Simulation summary

formula, space group, case, observed, functional, remark, result
Y2V2O7, "Fd-3m, No. 227", "bands: r2scan, kelvin: 600", -, "r2SCAN+DMFT on the frontier bands at 600 K, paramagnetic", -, "Eg (paramagnetic, frontier-band DMFT) 2 eV; long-lived local moment from DMFT on the frontier bands 1 μ_B"
NiMn2N2, "C2/m, No. 12", -, -, r2SCAN, -, atomic volume 10.9 Å3/atom
CsNiHfS3, "Cmcm, No. 63", -, -, r2SCAN, -, energy above the ground-state hull 12 meV per atom; cohesive energy per atom 4.87 eV atom⁻¹; theoretical density 5.50 g/cm3
CsLuS2, "P6_3/mmc, No. 194", -, -, r2SCAN with spin–orbit coupling, -, r2SCAN+SOC band gap 2.41 eV
Mg2TiNbN4, "P2/m, No. 10", -, -, r2SCAN, -, daylight transmittance of a 10 nm film 63 %; hyperbolic bandwidth 0.32 eV; mean imaginary part of the interband dielectric function from 800 to 2500 nm 0.94
NbRuCu4, "F-43m, No. 216", -, -, MACE-MPA-0 (machine-learned potential), -, atomic volume 13.0 Å3/atom
BaYMnSe4, P-1, -, -, r2SCAN+rVV10 shifted to the HSE06 gap, -, n∞ 3.47; electronic dielectric constant 12.0; double refraction at long wavelengths 2.060; birefringence at 589 nm 1.947; optical absorption edge at 1 μm⁻¹ (direct transitions only) 0.98 eV
Ba4Ru2WO12, "R3m, No. 160", Mössbauer hyperfine parameters of 99Ru, -, r2SCAN, -, ⟨δ⟩ relative to Ru metal -0.01 mm/s
Fe2Pt3Co7, "C2/m, No. 12", -, -, EAM (force field), -, lowest Γ-point phonon frequency excluding acoustic modes (imaginary reported as negative) 71.82 cm^-1
SiO2 (110) (I-42d)/BaTe3 (001) (P-42_1m) interface, -, -, -, r2SCAN+rVV10, -, minimum interfacial distance 2.36 Å
ZnScAlS4, "Imma, No. 74", -, -, r2SCAN, -, ⟨V_Bader⟩(Zn) 13.6 Å^3; ⟨V_Bader⟩(Sc) 9.7 Å^3; ⟨V_Bader⟩(Al) 4.8 Å^3; ⟨V_Bader⟩(S) 26.8 Å^3
CaS (100) (Fm-3m)/Pr2O2S (01-11) (P-3m1) interface, -, -, -, r2SCAN+rVV10, -, work of interfacial separation 1.04 J m-2; minimum interfacial distance 2.31 Å; interface dipole Δ 0.0259 eV
NaGaNpO5, "C2/c, No. 15", -, -, r2SCAN, -, energy above the ground-state hull 67 meV per atom; cohesive energy per atom 5.35 eV atom⁻¹; theoretical density 5.96 g/cm3; spin-orbit-corrected formation energy per atom -2.576 eV atom⁻¹
LiBaCaCuO4, "Pmmm, No. 47", "(1,1) superlattice", -, PBEsol, doubtful: two programs disagree under PBEsol, calculated band gap Eg 0.30 eV
NiAs-type chromium antimonide, -, -, "Debye temperature 318 K (single crystal, calorimetric, T^3 term of low-temperature specific heat)", r2SCAN, "metallic, and in good metals electrons carry most of the heat", "κe at 300 K (Wiedemann–Franz, PBEsol) 21 W/m·K; Pugh's ratio B/G 1.56; vl 4.53 km s⁻¹; transverse wave speed cT 2.67 km s⁻¹; average sound speed v_avg 2.95 km s⁻¹; characteristic Debye temperature Θ 319 K; minimum lattice thermal conductivity κ_min 0.72 W/m·K"
ScRhIr2B2, "Cmmm, No. 65", -, -, r2SCAN, -, elastic stiffness C44 137 GPa; elastic stiffness C55 145 GPa; elastic stiffness C66 131 GPa